Q: What does r2SCANh give for VSbO4 [I41md]?
A: The magnetic moment is 0.33 μB/atom.

Q: What does r2SCAN+U+rVV10 give for MnGeCl₄ [C2/m, no. 12]?
A: The magnetic moment is 0.00 μB/atom.

Q: What does r2SCAN+rVV10 give for WTaN [P4/nmm, no. 129]?
A: The magnetic moment is 0.00 μB/atom.

Q: What does r2SCAN+U give for NpBaLiF₈ [P1, no. 1]?
A: The magnetic moment is 0.18 μB/atom.

When FeGe (cubic B20, P213) is measured, the saturation moment per atom is 0.5 μB.
Task: estimate the DFT (r2SCAN) result for hexagonal FeGe [P6/mmm].
Answer: magnetic moment 0.00 μB/atom

Q: What does DFT (r2SCAN) give for Pd₃ZnRb₂F₁₂ [C2/m, no. 12]?
A: The magnetic moment is 0.00 μB/atom.

Q: What does DFT (r2SCAN) give for Zr6Co5Rh [Cmmm]?
A: The magnetic moment is 0.49 μB/atom.

Task: estimate the DFT (PBEsol) result for Co3PdNi4 [C2/m].
Answer: magnetic moment 0.99 μB/atom